First-principles data

tetragonal NiCaBN (space group P4/nmm) by r²SCAN+rVV10 -> formation energy per atom -1.01 eV/atom
Li2AgF6 (space group P42/mnm) by r2SCAN -> cell volume per atom 11.2 Å³ per atom
CaO₂H₂(0001) on a BaPdS₂(110) substrate by r²SCAN+rVV10 -> work of separation (WoS) 0.526 J m⁻², shortest nearest-neighbor distance across the interface 2.02 Å, interface dipole Δ -1.20 eV
CaMg2N2 (space group P-3m1), Mg vacancy by r²SCAN with HSE06 band edges -> zero-phonon line (ZPL) for electron capture at q = -1 2.15 eV, relaxation energy for electron capture in charge state -1 0.59 eV, average phonon energy for electron capture in charge state -1 53 meV, Huang–Rhys factor (lower bound) for electron capture in the -1 charge state 11.1, classical barrier for electron capture by multiphonon emission at a center of charge -1 1.04 eV, luminescence band maximum for radiative capture of an electron by the defect with charge -1 1.57 eV
pyrochlore Pt₂Nd₂O₇ by r2SCAN -> cell volume per atom 12.9 Å³ per atom [experimental value: volume = 12.80 Å³/atom (diffraction)]
Mn3CoIr12 (space group P4/mmm) by r2SCAN -> electric field gradient V_zz at Co -1.43 ×10²¹ V/m², Co quadrupolar asymmetry parameter η_Q 0.00, magnitude of C_Q(Co) 14.5 MHz, highest pure quadrupole resonance frequency of cobalt 3.11 MHz
orthorhombic AlIn₄P₄Sb (space group Imm2), (001)-plane biaxial strain: -3% by PBEsol (remark: doubtful) -> extinction coefficient k at 589 nm 0.473
trigonal ordered Mg₀.₅Cd₀.₅Te (space group P-3m1) by LDA -> density of states within about 0.4 eV of the Fermi energy 0.198 states/eV per atom